Calculated properties

| Formula | Space group | System | Method | Remark | Result | experiment |
|---|---|---|---|---|---|---|
| BaMgGa₂Si | Imm2 | - | DFT-r2SCAN | - | C_abs/V of a small sphere in water (400–700 nm) 11 μm²/μm³; C_abs/V of a small sphere in water (700–1350 nm) 5.2 μm²/μm³ | - |
| BiMg₂ScO₆ | R3 | - | DFT-r2SCAN | - | square root of the per-axis mean-square displacement (MSD) of Bi at 298 K 0.055 Å; square root of the per-axis mean-square displacement (MSD) of Mg at 298 K 0.072 Å; square root of the per-axis mean-square displacement (MSD) of Sc at 298 K 0.064 Å; square root of the per-axis mean-square displacement (MSD) of O at 298 K 0.073 Å | - |
| HfSiO4 | I41/amd | +2% biaxial strain in the (100) plane, other dimensions held | r2SCAN+SOC | - | strain energy per atom 16.00 meV per atom; mean in-plane stress σ∥ (positive = tensile) 11.33 GPa | - |
| MnInTeO6 | Pc | - | r2SCAN+U and HSE06 | - | maximum longitudinal piezoelectric stress coefficient 0.68 C/m²; effective d33 along the optimum direction 5.8 pC/N; largest shear component of the piezoelectric strain tensor 9.2 pC/N; magnitude of the hydrostatic piezoelectric coefficient dh 3.3 pC/N; highest longitudinal piezoelectric coefficient g 44.5 mV m/N; max. thickness-mode k² 1.1 % | - |
| Lu₃Se₂S₂ | C2/m | - | Eliashberg theory (on r2SCAN's linear response, with PBEsol's spin-orbit correction) | - | electronic heat capacity coefficient calculated with r2SCAN, after any correction for spin-orbit interaction 5.67 mJ/(mol K²); Tc (anisotropic Eliashberg, r2SCAN, any SOC correction included) 0.1 K; total EPC strength 0.32; superconducting critical temperature Tc (isotropic Migdal–Eliashberg, r2SCAN, with any spin–orbit coupling correction) 0.0 K; product λ⟨ω²⟩ of EPC constant and mean square phonon frequency in r2SCAN, with any SOC correction 101 meV²; ω_log 13.5 meV | - |
| MnTiO3 | Pnma | - | r2SCAN+U | has imaginary modes; without LO-TO splitting | highest phonon wavenumber at q = 0 (without LO–TO splitting) 775 cm⁻¹ | MnTiO3 (ilmenite, R-3): highest zone-centre phonon 684 cm⁻¹ (ceramic, 300 K, Raman spectroscopy) |
| NaLiPuO₃ | P2₁/m | - | DFT-r2SCAN | - | effective density of states in the valence band at 300 K 3e+20 cm^-3; energy separation to the next valence band of the same spin 0.19 eV; depth of the opposite-spin valence-band top below the VBM 2.09 eV | - |
| Ti2Zn | Cmcm | - | DFT-r2SCAN | - | magnetic polarization J 0.15 T; spin polarization at the Fermi level 7 % | - |